DFT results

We ran r2SCAN meta-GGA on FeNi14As in P4/mmm and found that its zz component of the Fe electric-field-gradient tensor in its principal axis system is -1.42 ×10²¹ V/m², its asymmetry parameter η of the Fe EFG tensor is 0.00, its zz component of the As electric-field-gradient tensor in its principal axis system is -0.51 ×10²¹ V/m², its asymmetry parameter η of the As EFG tensor is 0.00, its As quadrupolar coupling constant C<sub>Q</sub> (absolute value) is 3.81 MHz and its highest nuclear quadrupole resonance frequency of arsenic is 1.91 MHz.
When AgMg<sub>2</sub>InTe<sub>4</sub> in I-42m (absolute temperature 300 K) is calculated with r2SCAN+rVV10, the phonon thermal conductivity in the a direction inside one 100 nm grain is 1.5 W/m-K, the b-axis κ<sub>ph</sub> within one 100 nm crystallite is 1.5 W/m-K and the lattice thermal conductivity κ<sub>L</sub> of an individual 100 nm crystallite along the c axis is 1.3 W/m-K.
We ran DFT-LDA on CaCdZn<sub>2</sub>Te<sub>4</sub> in R3m (remark: doubtful: it includes the strain energy of another functional's geometry) and found that its formation enthalpy is -0.54 eV per atom.
We ran mTASK on P substituting for C (next to 3 Nb and 3 Zr) in ZrNb<sub>3</sub>Al<sub>2</sub>C<sub>2</sub> in P3m1 (1 out of 8) and found that its density of states within about 0.4 eV of the Fermi energy is 0.350 states/eV per atom.
We ran r2SCAN meta-GGA on La<sub>2</sub>NiAuC in P4/mmm and found that its 5d-projected electron count per Au site in the occupied bands is 9.6, its Au 5d-band center vs. E<sub>F</sub> (occupied states) is -5.00 eV, its 2p-projected electron count per C site in the occupied bands is 3.3 and its C 2p-band center vs. E<sub>F</sub> (occupied states) is -3.14 eV.
When FeNi<sub>5</sub>Pt<sub>6</sub> in Immm is calculated with r2SCAN meta-GGA, the maximum ρλ over the transport axes is 9.80 ×10⁻¹⁶ Ω m² and the transport spin polarization P<sub>t</sub> is 56 %.
We ran MACE-MPA-0 (machine-learned potential) on LaCuS2 in P3m1 (+0.75% shear strain between [0001] and [1-100]) (remark: without LO-TO splitting) and found that its highest optical phonon frequency at Γ is 311 1/cm.
We ran r2SCAN meta-GGA on ordered MoTa<sub>0.5</sub>Nb<sub>0.5</sub>C<sub>2</sub> in Pmm2 and found that its density of states within about 0.2 eV of the Fermi energy is 0.438 states/eV per atom.
We ran r2SCAN meta-GGA on Ir<sub>5</sub>Al in Cmmm and found that its Re ε<sub>r</sub> at 633 nm wavelength is -8.8 and its imaginary part of the dielectric function at 633 nm is 41.
When beta-Tl<sub>2</sub>UO<sub>2</sub>(TeO<sub>3</sub>)<sub>2</sub> is calculated with r2SCAN+rVV10, the distance to the convex hull is 0.0 meV atom⁻¹, the crystal binding energy relative to isolated atoms is 4.73 eV per atom, the density is 7.46 g/cm3 and the heat of formation with spin-orbit effects included is -1.746 eV per atom.
When U<sub>2</sub>Co<sub>2</sub>Al in P4/mbm is calculated with r2SCAN meta-GGA, the lightness (L*) is 82, the CIELAB a* is -1, the CIELAB yellow-blue coordinate b* is 5 and the CIE 1976 a,b chroma is 5.
When the FePt<sub>3</sub>Ni<sub>4</sub>(010) surface in Immm (film thickness 9.4 Å) is calculated with r2SCAN meta-GGA, the mean nearest-neighbour distance is 2.536 Å, the film thickness (nucleus to nucleus) is 7.694 Å and the minimum nearest-neighbour distance is 2.477 Å.
When Ba10CaLa in I4/mmm is calculated with r2SCAN meta-GGA, the wavenumber of the lowest-lying optical phonon at the Brillouin zone centre (negative if imaginary) is 30.10 1/cm.
When ordered Ba<sub>0.5</sub>Sr<sub>0.5</sub>TiO<sub>3</sub> in Fm-3m is calculated with B3LYP, the theoretical minimum direct band gap is 3.54 eV. Experimentally, Ba0.5Sr0.5TiO3 (alloy, Pm-3m) has a smallest direct gap of 3.96 eV (film, optical transmittance).
When BaSrB2O5 in P1 is calculated with RS-DDH, the theoretical lowest direct band-gap energy E<sub>dir</sub> is 7.623 eV.
We ran PET-OMAD-S (machine-learned potential) on MgCu<sub>4</sub>Sn in F-43m (-1% equibiaxial strain in (001)) and found that its wavenumber of the lowest-lying optical phonon at the Brillouin zone centre (negative if imaginary) is 68.96 1/cm.
When LaMgPd in Pnma is calculated with r2SCAN meta-GGA, the hyperbolic window width is 0.00 eV and the mean imaginary part of the interband dielectric function from 800 to 2500 nm is 40.
When YSc<sub>4</sub>Se<sub>5</sub> in Immm is calculated with r2SCAN meta-GGA, the formation enthalpy is -1.83 eV per atom.
When Sr2BiH in P4/nmm is calculated with r2SCAN+rVV10, the zz component of the Bi electric-field-gradient tensor in its principal axis system is -0.158 ×10²¹ V/m², the asymmetry parameter η of the Bi EFG tensor is 0.00, the Bi quadrupolar coupling constant C<sub>Q</sub> (absolute value) is 1.61 MHz, the highest nuclear quadrupole resonance frequency of bismuth is 0.269 MHz, the zz component of the H electric-field-gradient tensor in its principal axis system is -0.039 ×10²¹ V/m² and the asymmetry parameter η of the H EFG tensor is 0.00.
When Hf<sub>2</sub>MnAg in P4/mmm is calculated with r2SCAN meta-GGA, the formation enthalpy is -0.03 eV per atom.
We ran r2SCAN+U+rVV10 on RbTlCo<sub>2</sub>Br<sub>8</sub> in P-1 and found that its occupied Co 3d band centre relative to the VBM is -4.46 eV, its 4p-projected electron count per Br site in the occupied bands is 5.4 and its occupied Br 4p band centre relative to the VBM is -1.69 eV.
We ran PBEsol+DMFT on Ca<sub>2</sub>VO<sub>3</sub> in Immm (-1.6% uniaxial deformation along [010]) and found that its maximum dynamically screened moment of a d shell in the paramagnetic state is 2.926 Bohr magnetons and its max. d-shell μ<sub>inst</sub> is 2.999 Bohr magnetons.
When Ca<sub>2</sub>TlInBr<sub>5</sub>Cl in P1 is calculated with evGW@r2SCAN, the theoretical lowest direct band-gap energy E<sub>dir</sub> is 6.040 eV.
We ran r2SCAN meta-GGA on Y<sub>2</sub>B<sub>3</sub>C<sub>2</sub> in Cmmm and found that its resistivity temperature coefficient α at 300 K is 0.48 % per K, its 77 K resistivity is 1.4 μΩ·cm, its ρ<sub>wire</sub> (8 nm, 300 K, best of three axes) is 27 μΩ·cm, its current-weighted carrier mean free path ℓ (300 K) is 7.0 nm, its Drude scattering time τ at 300 K is 10 fs and its κ<sub>e</sub> (Wiedemann–Franz, 300 K) is 34 W/m-K.
When K<sub>5</sub>La<sub>4</sub>Si<sub>4</sub>O<sub>16</sub>F in I-4 (absolute temperature 300 K) is calculated with r2SCAN meta-GGA, the phonon thermal conductivity in the a direction inside one 100 nm grain is 1.4 W/m-K, the b-axis κ<sub>ph</sub> within one 100 nm crystallite is 1.4 W/m-K and the lattice thermal conductivity κ<sub>L</sub> of an individual 100 nm crystallite along the c axis is 1.8 W/m-K.
When Sr<sub>2</sub>(HF)<sub>2</sub>(HF<sub>2</sub>)<sub>2</sub>(PF<sub>6</sub>)F in P4<sub>1</sub>22 is calculated with HSE06 hybrid DFT, the theoretical minimum direct band gap is 9.97 eV and the theoretical band-gap energy (incl. SOC) is 9.97 eV.
When Fr<sub>4</sub>OsO<sub>4</sub> in I4/m is calculated with r2SCAN+rVV10, the distance to the convex hull is 0.0 meV atom⁻¹, the density is 8.29 g/cm3 and the heat of formation with spin-orbit effects included is -1.397 eV per atom.
When vanadium substituting for Cu in AgCuInGaTe<sub>4</sub> in I-4 (under the most favorable growth conditions for the defect) is calculated with r2SCAN+rVV10 with HSE06 band edges, the defect formation energy at mid-gap is 1.27 eV.
When antiperovskite Ti<sub>3</sub>InN(100) with a hexagonal NbAu<sub>2</sub>(11-20) overlayer is calculated with r2SCAN+rVV10, the work of separation W<sub>sep</sub> is 3.58 J/m², the shortest distance across the interface is 2.14 Å and the contact potential difference Φ(film) − Φ(substrate) is 1.31 eV.
We ran r2SCAN meta-GGA on Pd<sub>2</sub>Si in P6<sub>3</sub>/mmc (P = 5 GPa) and found that its cell volume per atom is 13.8 Å3/atom. Experimentally, Pd2Si (P-62m) at ambient pressure has a volume of 13.94 Å³/atom (diffraction).
When double perovskite La<sub>2</sub>ZnPtO<sub>6</sub> is calculated with HSE06 hybrid DFT, the theoretical band gap E<sub>g</sub> is 3.35 eV.
We ran MS2 on Ti<sub>2</sub>WAl<sub>3</sub> in Cmmm (remark: doubtful: it includes the strain energy of another functional's geometry) and found that its formation enthalpy is -0.28 eV per atom.